First-principles data

r2SCAN+rVV10 run on HfPb9 intermetallic (P4/mmm, tetragonal) finished: net spin moment = 0.00 μB/atom
r2SCAN+rVV10 run on ZrRhSb (F-43m) finished: V/N = 20.6 Å3/atom
HSE06@PBE run on RuSe2 (Pa-3) finished: computed band gap = 0.97 eV; vs measured: optical gap = 1.0 eV (298 K)
GGA-PBEsol run on ordered Hg0.5Zn0.5Te (P3m1, trigonal) finished: lattice constant a = 4.435 Å, c-axis length = 7.326 Å, density = 6.936 g/cc, average nearest-neighbor distance = 2.685 Å
mBJ run on rock-salt BaSe finished: computed band gap = 2.86 eV; vs measured: band gap = 3.6 eV
GGA-PBEsol run on diamond cubic Si (remark: without LO-TO splitting) finished: maximum zone-center phonon frequency (no LO-TO splitting) = 508 cm⁻¹; vs measured: highest zone-centre phonon = 520 cm⁻¹ (Raman scattering)
r2SCAN meta-GGA run on BaTiVF7 (barium titanium vanadium fluoride) (Cc, monoclinic) finished: V/N = 13.5 Å3/atom
DFT-LDA run on SC16 GaAs, Si dopant on an As site, 1 in 16 finished: computed HOMO-LUMO gap = 0.000 eV
r2SCAN+rVV10 run on CaCd2Sb2 (calcium cadmium antimonide) (P-3m1, trigonal) finished: density = 5.94 g/cc, energy relative to the most stable decomposition products = -56 meV atom⁻¹, cohesion energy = 2.67 eV atom⁻¹
GGA-PBEsol run on LiAg7 intermetallic (Fm-3m, cubic) finished: Poisson's ratio (Hill) = 0.340, polycrystalline longitudinal sound velocity = 3.957 km s⁻¹, polycrystalline transverse sound velocity = 1.946 km s⁻¹, ΘD (elastic) = 256.1 K
DFT-LDA run on MgHgZnTe3 (magnesium mercury zinc telluride) (P3m1, trigonal), -4.5% biaxial strain in the (0001) plane finished: strain energy per atom = 33.37 meV atom⁻¹, mean in-plane stress σ∥ (positive = tensile) = -3.956 GPa
HSE06 hybrid DFT run on HfSeS (R-3m, rhombohedral) finished: computed band gap = 1.27 eV
PBE+D3(BJ) run on MoPBr (P63mc), sheet, 2 layers finished: cleavage energy = 1.10 J m-2
r2SCAN meta-GGA run on MoRu intermetallic (Pmma, orthorhombic) finished: V/N = 14.6 Å3/atom
linear response in PBEsol run on LaRhIr2Ga2 intermetallic (Cmmm, orthorhombic) finished: electron-phonon coupling constant λ = 0.86
r2SCAN meta-GGA run on Ta2V3Fe intermetallic (P63/mmc, hexagonal) finished: density = 10.93 g/cc, energy relative to the most stable decomposition products = -9 meV atom⁻¹, cohesion energy = 5.91 eV atom⁻¹, electronic density of states at the Fermi level N(EF) = 0.70 per eV per atom